Computed values

Nd2Se3 [Fddd] | r2SCAN meta-GGA | average volume per atom: 32.6 Å³/atom
Nb6NiAl [Pm-3] | r2SCAN meta-GGA | average volume per atom: 16.9 Å³/atom
GaCuSeTe [I2_12_12_1] | TM | average volume per atom: 24.0 Å³/atom
Pd4As [P-42_1c] | r2SCAN meta-GGA | average volume per atom: 15.5 Å³/atom
Sc2MgGeO6 [R3] | HSE06 hybrid DFT | average volume per atom: 10.6 Å³/atom
AsF3 [Pna2_1], external pressure of 1.5 GPa | PBEsol+D3 | average volume per atom: 13.0 Å³/atom
fluorite-type Al2Pt | OFR2 | average volume per atom: 17.0 Å³/atom [measured: volume 17.20 Å³/atom (diffraction)]
Tl2Sc2HfTe6 [C2/m] | r²SCAN+rVV10 | average volume per atom: 32.9 Å³/atom
ZrRu2Si2 [I4/mmm] | DFT (PBEsol) | average volume per atom: 15.3 Å³/atom
Zr3Y [P6_3/mmc] | r²SCAN+SOC | average volume per atom: 25.4 Å³/atom
Al6N2P3As [P3m1] | DFT (PBEsol) | average volume per atom: 17.2 Å³/atom
KAlSe2O8 [C2/m] | DFT (PBEsol) | average volume per atom: 14.4 Å³/atom